First-principles data

| crystal | symmetry | case | theory | remark | result | experiment |
|---|---|---|---|---|---|---|
| YAlGa | P-6m2 | - | DFT-LDA | doubtful: it relaxed to a cell whose proportions differ from the given one's by over 8% | lowest zone-centre optic mode frequency (negative when imaginary) 87.02 cm⁻¹ | - |
| KTlS | No. 156 | - | MACE-MPA-0 (machine-learned potential) | - | lowest zone-centre optic mode frequency (negative when imaginary) 85.15 cm⁻¹ | - |
| AlPt<sub>2</sub>In | No. 63 | - | SevenNet-0 (machine-learned potential) | - | lowest zone-centre optic mode frequency (negative when imaginary) 46.46 cm⁻¹ | - |
| MgRuGa | No. 47 | +0.8% equibiaxial strain in (100) | HSE | - | lowest zone-centre optic mode frequency (negative when imaginary) 150.7 cm⁻¹ | - |
| WPd<sub>6</sub>Zn | No. 123 | - | MACE-MPA-0 (machine-learned potential) | - | lowest zone-centre optic mode frequency (negative when imaginary) 95.92 cm⁻¹ | - |
| Ba<sub>2</sub>LuPO<sub>6</sub> | No. 225 | -0.8% equibiaxial strain in (001) | PET-MAD-S 1.6 (machine-learned potential) | - | lowest zone-centre optic mode frequency (negative when imaginary) 146.4 cm⁻¹ | - |
| YScO<sub>4</sub> | No. 8 | - | HSE | - | lowest zone-centre optic mode frequency (negative when imaginary) 168.6 cm⁻¹ | - |
| NiAl<sub>5</sub> | No. 164 | - | PET-OMat-S (machine-learned potential) | - | lowest zone-centre optic mode frequency (negative when imaginary) 38.40 cm⁻¹ | - |
| VB<sub>2</sub> (vanadium diboride) | No. 194 | - | HSE | - | lowest zone-centre optic mode frequency (negative when imaginary) 159.3 cm⁻¹ | - |
| C (carbon) | No. 227 | +1.2% uniaxial strain parallel to [111] | r²SCAN | - | lowest zone-centre optic mode frequency (negative when imaginary) 1286 cm⁻¹; average κ<sub>L</sub> at room temperature 2205 W/mK; phonon thermal conductivity perpendicular to the c-axis at room temperature 2218 W/mK; lattice thermal conductivity κ<sub>L</sub> along c at room temperature 2177 W/mK; Tr(κ<sub>L</sub>)/3 at room temperature with zero isotopic mass variance 3149 W/mK | unstrained C (Fd-3m): thermal conductivity 2200 W/(m K) (300 K); unstrained C (diamond, Fd-3m): thermal conductivity 2000 W/(m K) |
| CsMg4PAs2 | P4/mmm | at 1.5 GPa | r²SCAN | - | lowest zone-centre optic mode frequency (negative when imaginary) 51.52 cm⁻¹; mean electronic dielectric constant ε<sub>∞</sub> 6.363; directionally averaged long-wavelength refractive index 2.522 | - |
| GeSb<sub>2</sub>S<sub>2</sub>Te<sub>2</sub> | No. 160 | - | rVV10 | - | lowest zone-centre optic mode frequency (negative when imaginary) 27.03 cm⁻¹ | - |
| CdHgS<sub>2</sub> | No. 160 | 6 GPa | PET-OMat-S (machine-learned potential) | - | lowest zone-centre optic mode frequency (negative when imaginary) 20.31 cm⁻¹ | - |
| Sn2SSeTe2 | P3m1 | +2% biaxial strain in the (0001) plane | rVV10 | doubtful: it relaxed to a cell whose proportions differ from the given one's by over 8% | lowest zone-centre optic mode frequency (negative when imaginary) 16.11 cm⁻¹ | - |
| LaYPt2 | Amm2 | - | optB88-vdW | - | lowest zone-centre optic mode frequency (negative when imaginary) 65.25 cm⁻¹ | - |
| Zr<sub>2</sub>S<sub>2</sub>SeTe | No. 156 | +1.5% equibiaxial strain in (0001), other strain components zero | rVV10 | - | lowest zone-centre optic mode frequency (negative when imaginary) 24.01 cm⁻¹ | - |